Measurements on CdS (P63mc) at ambient pressure find a Grüneisen parameter of 0.49 (298 K), a heat capacity of 47.6 J/(mol K) (300 K) and a standard entropy of 17 cal/(mol K) (298.16 K). At the GGA-PBEsol level, wurtzite CdS (1.5 GPa) shows a lowest zone-center optical phonon frequency (negative if imaginary) of 39.12 cm-1, a Gruneisen gamma at 300 K of 0.230, a heat capacity at 300 K under constant pressure of 46.06 J/(mol K) and an entropy at 298.15 K of 72.50 J/(mol K).
When CaB6 (Pm-3m) is measured, the linear thermal expansion coefficient is 6.5 10⁻⁶/K (cubic) and the standard entropy is 18.47 cal/(mol K) (298 K). According to GGA-PBEsol, CaB₆ [Pm3̄m] has a lowest zone-center optical phonon frequency (negative if imaginary) of 124.3 cm-1, a mean linear thermal expansivity at 300 K of 5.485 ppm/K, a Gruneisen gamma at 300 K of 1.135, a heat capacity at 300 K under constant pressure of 94.85 J/(mol K) and an entropy at 298.15 K of 84.56 J/(mol K).
According to PBEsol, quasi-harmonic to first order, at constant pressure, with the electrons' part, if any, Y₂Au₂Sn [P4₂/mnm] has a PBEsol specific heat at constant pressure at 300 K of 127.0 J/(mol K).
At the PET-OMAD-S (machine-learned potential) level, BGaP2 [P-4m2] shows an entropy at 298.15 K of 75.04 J/(mol K).
At the a learned potential, quasi-harmonic to first order, at constant pressure, on a structure that the potential relaxed and DFT didn't level, HoCrO4 [I41/a] shows a heat capacity at constant pressure at 300 K by a learned potential of 113.4 J/(mol K).
At the PBEsol, quasi-harmonic to first order, at constant pressure, with the electrons' part, if any level, LuRh₂In [Fm3̄m] shows a PBEsol specific heat at constant pressure at 300 K of 98.8 J/(mol K).
According to GGA-PBEsol, K₄HgP₂ [R3̄m] has an entropy at 298.15 K of 303.31 J/(mol K).
According to GGA-PBEsol, SrCu₂Ge₂ [I4/mmm] has a lowest zone-center optical phonon frequency (negative if imaginary) of 49.57 cm-1, a mean linear thermal expansivity at 300 K of 15.98 ppm/K, a Gruneisen gamma at 300 K of 1.769, a heat capacity at 300 K under constant pressure of 123.60 J/(mol K) and an entropy at 298.15 K of 187.00 J/(mol K).
According to GGA-PBEsol, TaNbRu₂Sb₂ [P4̄m2] has a mean linear thermal expansivity at 300 K of 5.763 ppm/K, a Gruneisen gamma at 300 K of 1.622, a heat capacity at 300 K under constant pressure of 141.36 J/(mol K) and an entropy at 298.15 K of 187.56 J/(mol K).
In the lab, BaSiF6 (R-3m) shows a standard entropy of 39 cal/(mol K) (298 K). According to GGA-PBEsol, BaSiF₆ [R3̄m] has an entropy at 298.15 K of 182.96 J/(mol K).
At the PBEsol, quasi-harmonic to first order, at constant pressure, with the electrons' part, if any level, Mg₅Rh₆As₆ [Im3̄m] shows a PBEsol specific heat at constant pressure at 300 K of 406 J/(mol K).
At the PET-OMAD-S (machine-learned potential) level, Na3LiTe2 [Pn-3m] shows a mean linear thermal expansivity at 300 K of 45.94 ppm/K, a Gruneisen gamma at 300 K of 2.128, a heat capacity at 300 K under constant pressure of 156.78 J/(mol K) and an entropy at 298.15 K of 244.92 J/(mol K).
In the lab, ZrNiSn (F-43m) shows a linear thermal expansion coefficient of 11 10⁻⁶/K (323 to 673 K, high-temperature X-ray diffraction). At the PET-OMAD-S (machine-learned potential) level, half-Heusler ZrNiSn shows a mean linear thermal expansivity at 300 K of 9.203 ppm/K, a Gruneisen gamma at 300 K of 1.655, a heat capacity at 300 K under constant pressure of 71.34 J/(mol K) and an entropy at 298.15 K of 94.83 J/(mol K).
At the PBEsol, quasi-harmonic to first order, at constant pressure, with the electrons' part, if any level, Tm₂Zn₁₇ [R3̄m] shows a PBEsol specific heat at constant pressure at 300 K of 475 J/(mol K).
According to PBEsol, quasi-harmonic to first order, at constant pressure, L12 LuAl3 [Pm-3m] has a PBEsol specific heat at constant pressure at 300 K of 94.0 J/(mol K).
At the PET-MAD, harmonic, on a structure that the potential relaxed and DFT didn't level, K₂MgSiS₄ [I4̄2m] shows an edge ratio ν_high/ν_low of the lowest-lying vibrational band gap predicted by an ML potential (1 for a gapless spectrum) of 1.13, a ZPE (MLIP) of 41.4 meV per atom and a vibrational entropy at 298 K from a machine-learning potential of 239.2 J/(mol K).
According to PET-OMAD-S (machine-learned potential), L10 PtZn (2.5 GPa) has a lowest zone-center optical phonon frequency (negative if imaginary) of 162.9 cm-1, a mean linear thermal expansivity at 300 K of 11.50 ppm/K, a Gruneisen gamma at 300 K of 2.384, a heat capacity at 300 K under constant pressure of 48.96 J/(mol K) and an entropy at 298.15 K of 74.14 J/(mol K).
At the PET-MAD, harmonic (on a structure that the potential relaxed and DFT didn't) level, AgTeS [P2₁3] shows an edge ratio ν_high/ν_low of the lowest-lying vibrational band gap predicted by an ML potential (1 for a gapless spectrum) of 1.18, a ZPE (MLIP) of 24.4 meV per atom, a vibrational entropy at 298 K from a machine-learning potential of 124.5 J/(mol K) and a MLIP harmonic CV(298 K) of 71.7 J/(mol K).
According to r2SCAN+rVV10, quasi-harmonic to first order, at constant pressure, with the electrons' part, if any, CsLiCl₂ [P4/nmm] has a constant-pressure heat capacity Cp at 300 K computed with the r2SCAN functional of 100.0 J/(mol K).
Experiment gives YFe2Ge2 (I4/mmm) a band gap of 0 eV (a metal, no gap). Experiment gives YFe2Ge2 (ThCr2Si2 type, I4/mmm) a Sommerfeld coefficient of 100 mJ/(mol K²) (heat capacity). At the PBEsol+DMFT at 600 K with a fixed double counting, paramagnetic level, YFe₂Ge₂ [I4/mmm] (double counting: fixed, kelvin: 600) shows a gap in the paramagnetic DMFT spectral function of 0.0 eV, a DMFT mass renormalization of 3.4, a DMFT-calculated electronic heat capacity coefficient per f.u. of 57.8 mJ/(mol K²), a DMFT long-time local moment along one axis in the paramagnetic state, maximum over sites of 1.6 μ_B and a maximum instantaneous local moment along a single axis (DMFT) of 2.24 μ_B.
According to PBEsol, harmonic, at constant volume, Th₂Au₂Cd [P4/mbm] (element: Au) has a constant-volume heat capacity at 298 K (PBEsol, harmonic approximation) of 123.0 J/(mol K).
According to GGA-PBEsol, GaBSb₂ [P4̄m2] has an entropy at 298.15 K of 121.00 J/(mol K).
According to GGA-PBEsol, TiTaCN [P4/mmm] has a lowest zone-center optical phonon frequency (negative if imaginary) of 215.3 cm-1, a mean linear thermal expansivity at 300 K of 5.946 ppm/K, an α⊥c(300 K) of 5.954 ppm/K, a linear expansion coefficient α∥c at 300 K of 5.931 ppm/K, a Gruneisen gamma at 300 K of 1.891 and a heat capacity at 300 K under constant pressure of 75.24 J/(mol K).
At the PBEsol, harmonic level, BiZnO₂Cl [P4mm] shows a ratio of upper to lower edge frequency of the lowest phonon band gap (PBEsol, 1 if no gap) of 1, a phonon zero-point energy (ZPE) with the PBEsol functional of 45.0 meV per atom and a harmonic lattice entropy at 298 K from PBEsol phonons of 142.5 J/(mol K).
At the a learned potential, harmonic, at constant volume, on a structure that the potential relaxed and DFT didn't level, ZnSnSb2 [I-42d] (element: Sb) shows a MLIP harmonic CV(298 K) of 96.0 J/(mol K).
At the r2SCAN, harmonic, at constant volume level, Na₂Zn(OH)₄ [P2₁/c] shows a harmonic heat capacity at 298 K by r2SCAN of 177 J/(mol K).
According to PET-OMAD-S (machine-learned potential), Ba₂SrAl₃Ge₃H₃ [R3] has a mean linear thermal expansivity at 300 K of 17.20 ppm/K, a Gruneisen gamma at 300 K of 1.478, a heat capacity at 300 K under constant pressure of 233.2 J/(mol K) and an entropy at 298.15 K of 328.9 J/(mol K).
According to PBEsol, harmonic, at constant volume, L21 PrAg₂In has a constant-volume heat capacity at 298 K (PBEsol, harmonic approximation) of 98.0 J/(mol K).
According to PBEsol+DMFT at 600 K, PtRhO₄ [I4₁md] (double counting: following, kelvin: 600) has a smaller of the magnetic-ion shares of the valence and conduction band edge states in DMFT, taken as 0 when no gap exists or a wide band sets it of 0.0 % and an electronic heat capacity coefficient by DMFT of 12.6 mJ/(mol K²).
In the lab, Na (Im-3m) shows a linear thermal expansion coefficient of 72 10⁻⁶/K (295 K), a Grüneisen parameter of 1.3, a heat capacity of 6.74 cal/(mol K) (bcc, 293 K) and a standard entropy of 51.21 J/(mol K) (298 K). According to GGA-PBEsol, bcc Na (remark: doubtful) has a mean linear thermal expansivity at 300 K of 54.88 ppm/K, a Gruneisen gamma at 300 K of 1.168, a heat capacity at 300 K under constant pressure of 26.28 J/(mol K) and an entropy at 298.15 K of 48.31 J/(mol K).
At the PBEsol, harmonic, at constant volume level, CsPaSe₃ [Pm3̄m] (element: Cs) shows a constant-volume heat capacity at 298 K (PBEsol, harmonic approximation) of 121.5 J/(mol K).
As measured, NaI (Fm-3m) at ambient pressure has a Grüneisen parameter of 1.71 (high-temperature limit, thermal expansion data), a heat capacity of 52.1 J/(mol K) (298.15 K, evaluated compilation) and a standard entropy of 98.5 J/(mol K) (298 K). As measured, NaI (cubic, Fm-3m) at ambient pressure has a linear thermal expansion coefficient of 44.7 10⁻⁶/K (single crystal). At the GGA-PBEsol level, NaCl-type NaI (1 GPa) shows a mean linear thermal expansivity at 300 K of 31.77 ppm/K, a Gruneisen gamma at 300 K of 1.624, a heat capacity at 300 K under constant pressure of 50.98 J/(mol K) and an entropy at 298.15 K of 93.12 J/(mol K).